Computed values

cubic lithium sulfide, +4.5% shear strain between [110] and [001]
functional: revPBE
remark: without LO-TO splitting
ω_max(Γ): 388 1/cm
experiment: unstrained Li2S (Fm-3m): highest zone-centre phonon = 373 cm⁻¹ (powder, Raman spectroscopy)

In2SiS4 (space group I222)
functional: r2SCAN+rVV10
enthalpy of formation: -0.7 eV atom⁻¹

B2 ZnCu
functional: DFT-r2SCAN
compression modulus: 136 GPa
experiment: bulk modulus = 116.1 GPa (298 K, adiabatic, from single-crystal elastic constants, ultrasonic)

cesium scandium indium fluoride Cs2ScInF6 (space group Fm-3m)
functional: DFT-r2SCAN
D_calc: 4.43 g/cc
cohesive energy: 4.60 eV atom⁻¹